hexagonal HoGaO₃ [P6₃cm] by r²SCANh (remark: 4f levels left out) → calculated E_g (direct) 4.59 eV
Tl₂DyScS₄ [P2/m] by r2SCAN meta-GGA (remark: 4f levels left out) → calculated E_g (direct) 1.56 eV, calculated SOC-corrected band gap 1.12 eV, calculated min. direct gap (incl. SOC) 1.51 eV
MgCoP2O7 [C2] by GW (G0W0 from r²SCAN) → calculated E_g (direct) 5.16 eV, calculated SOC-corrected band gap 5.14 eV, Z factor at the valence band edge 0.73, quasiparticle weight at the conduction band minimum 0.71
C₁₈H₁₇NO₄ [P2₁] by HSE06 hybrid DFT → calculated E_g (direct) 3.41 eV, calculated SOC-corrected band gap 3.24 eV
tetragonal CsN₃ [I4/mcm] by HSE06 hybrid DFT → calculated E_g (direct) 5.49 eV
SrCoO₃ [C222₁] by HSE06 hybrid DFT → calculated E_g (direct) 2.31 eV
Bi12SnO20 [I23] by GW (G0W0 from r²SCAN) → calculated E_g (direct) 4.15 eV, Z factor at the valence band edge 0.76, quasiparticle weight at the conduction band minimum 0.82, calculated SOC-corrected band gap 3.45 eV, calculated min. direct gap (incl. SOC) 3.77 eV [experimental value: band gap 2.86 eV (powder, 295 K, diffuse reflectance)]
CsSb₂ [C2/m] by HSE06 hybrid DFT → calculated E_g (direct) 1.26 eV, calculated SOC-corrected band gap 1.07 eV, calculated min. direct gap (incl. SOC) 1.21 eV
Li(H2SeO3)(HSeO3) [Pc] by HSE06 hybrid DFT → calculated E_g (direct) 5.95 eV, calculated SOC-corrected band gap 5.85 eV [experimental value: optical gap 4.9 eV (single crystal, 293 K, optical absorption edge)]
KPdHCl₆ [P-1] by HSE06 hybrid DFT → calculated E_g (direct) 2.23 eV, calculated SOC-corrected band gap 2.15 eV
La3AuS6 [P-1] by r²SCAN+rVV10 → calculated E_g (direct) 1.25 eV, calculated SOC-corrected band gap 1.19 eV
chalcopyrite CuGaTe₂, geometry from r2SCAN plus rVV10 nonlocal correlation by HISS → calculated E_g (direct) 1.77 eV [experimental value: band gap 1.24 eV (at about 300 K)]